DFT results

According to RPBE, half-Heusler MnPtSn [F-43m] has a spin moment of Mn of 3.88 μB. In the lab, MnPtSn (F-43m) shows an ordered moment of 3.52 μB (cubic half-Heusler, for Mn, 2 K, powder neutron diffraction).

At the DFT (r2SCAN) level, eta-carbide Ni6W6C shows a states at the Fermi level of 0.83 per eV per atom.